Task: estimate the DFT-r2SCAN result for La<sub>3</sub>MgCo [No. 221].
Answer: net magnetic moment μ 0.00 μ_B/atom

Q: What does DFT-r2SCAN give for NiAs-type TiSb [No. 194] (remark: the magnetic order is undecided)?
A: The net magnetic moment μ is 0.00 μ_B/atom.

Task: estimate the DFT-r2SCAN result for Cu<sub>2</sub>CoTe<sub>3</sub> [No. 12].
Answer: net magnetic moment μ 0.00 μ_B/atom

Q: What does r2SCAN+U+rVV10 give for KCuFeBr<sub>5</sub> [No. 1]?
A: The net magnetic moment μ is 0.00 μ_B/atom.

Task: estimate the DFT-r2SCAN result for Ti2NbCd3 [Amm2].
Answer: net magnetic moment μ 0.00 μ_B/atom

Q: What does DFT (LDA) give for MgSi [No. 11]?
A: The net magnetic moment μ is 0.00 μ_B/atom.

Q: What does DFT-r2SCAN give for RuO<sub>2</sub> [No. 87]?
A: The net magnetic moment μ is 0.00 μ_B/atom.

Task: estimate the r2SCAN+rVV10 result for InHF2 [Pnma].
Answer: net magnetic moment μ 0.00 μ_B/atom

Q: What does DFT-PBEsol give for L12 Ni<sub>3</sub>Fe [No. 221] (under uniaxial strain of -2% in the [110] direction)?
A: The net magnetic moment μ is 1.17 μ_B/atom.
In the lab, unstrained Ni3Fe (Pm-3m) shows a saturation moment per atom of 1.183 μB (magnetic induction).

Q: What does DFT-r2SCAN give for GdRhIn<sub>2</sub> [No. 63]?
A: The net magnetic moment μ is 1.85 μ_B/atom.

Task: estimate the r2SCAN+rVV10 result for Ag<sub>7</sub>Te<sub>3</sub>S [No. 160].
Answer: net magnetic moment μ 0.00 μ_B/atom

Q: What does DFT-r2SCAN give for Zr<sub>3</sub>Ti<sub>2</sub>Mn<sub>3</sub> [No. 8]?
A: The net magnetic moment μ is 0.08 μ_B/atom.

Q: What does DFT-r2SCAN give for CePd3Ga8 [R-3m, No. 166]?
A: The net magnetic moment μ is 0.08 μ_B/atom.

Q: What does DFT-HSE06 give for A15 V3Ga [Pm-3n] (on the lattice of V3Al) (remark: doubtful)?
A: The net magnetic moment μ is 0.50 μ_B/atom.

Task: estimate the DFT-r2SCAN result for CrSi3 [P6222].
Answer: net magnetic moment μ 0.00 μ_B/atom

Q: What does r2SCANh give for Ni<sub>8</sub>CrNb<sub>15</sub>O<sub>48</sub> [No. 1] (remark: the magnetic order is undecided)?
A: The net magnetic moment μ is 0.04 μ_B/atom.

Q: What does DFT-HSE06 give for Gd2W2MoO12 [P212121] (remark: the magnetic order is undecided)?
A: The net magnetic moment μ is 0.00 μ_B/atom.

Task: estimate the DFT-r2SCAN result for Gd3AgSnS7 [P63].
Answer: net magnetic moment μ 0.58 μ_B/atom

Q: What does optB88-vdW give for Cs<sub>2</sub>CrBr<sub>6</sub> [No. 225] (under uniaxial strain of +1% in the [110] direction)?
A: The net magnetic moment μ is 0.26 μ_B/atom.

Task: estimate the optPBE-vdW result for TiCrMo<sub>2</sub>C<sub>2</sub>N<sub>2</sub> [No. 164].
Answer: net magnetic moment μ 0.10 μ_B/atom

Task: estimate the DFT-r2SCAN result for Ni<sub>5</sub>AsSe<sub>2</sub> [No. 139] (remark: the magnetic order is undecided).
Answer: net magnetic moment μ 0.07 μ_B/atom

Q: What does DFT-r2SCAN give for CaAlSn5 [R3m]?
A: The net magnetic moment μ is 0.00 μ_B/atom.

Q: What does PBEsol+U give for Au<sub>2</sub>Cu<sub>2</sub>O<sub>3</sub> [No. 141] (remark: doubtful)?
A: The net magnetic moment μ is 0.29 μ_B/atom.

Task: estimate the DFT-r2SCAN result for PbZrO<sub>3</sub> [No. 38].
Answer: net magnetic moment μ 0.00 μ_B/atom